Reported measurements

[experimental] ZnTe (wurtzite, P63mc, Z = 2, 298 K): unit cell volume = 114.1 Å³
[experimental] SiSbPt (Pbca, Z = 8, diffraction): unit cell volume = 455.7 Å³
[experimental] DyMg2 (P63/mmc, 12 atoms per cell, 4 K, neutron powder diffraction): unit cell volume = 304.5 Å³
[experimental] BiF3 (Fm-3m, Z = 4, 295 K, diffraction): unit cell volume = 193.4 Å³
[experimental] CaIrO3 (Cmcm, 20 atoms per cell, diffraction): unit cell volume = 226.8 Å³
[experimental] Zn4(BO2)6Se (sodalite type, I-43m, Z = 2): unit cell volume = 453 Å³
[experimental] VTc (Pm-3m, 2 atoms per cell, diffraction): unit cell volume = 27.68 Å³
[experimental] RbCl (rock-salt, Fm-3m, Z = 4): unit cell volume = 281.4 Å³
[experimental] FeCo2Si (Fm-3m, 16 atoms per cell): unit cell volume = 179 Å³
[experimental] H12C5NCl (P21/c, 76 atoms per cell, 291 K, diffraction): unit cell volume = 732.7 Å³
[experimental] H2C3INF2 (P-1, Z = 2, 180 K, diffraction): unit cell volume = 271.9 Å³
[experimental] PdO (tetragonal, P42/mmc, Z = 2): unit cell volume = 49.05 Å³
[experimental] TiF3 (VF3 type, R-3c, hexagonal axes, 24 atoms per cell): unit cell volume = 347.6 Å³
[experimental] NaAuF6 (R-3, hexagonal axes, Z = 3, powder XRD): unit cell volume = 357.3 Å³
[experimental] NaZnMoHO5 (Pnma, 36 atoms per cell, diffraction): unit cell volume = 448.4 Å³
[experimental] Eu4Mo4O11 (Pbam, Z = 4, 293 K, diffraction): unit cell volume = 991.8 Å³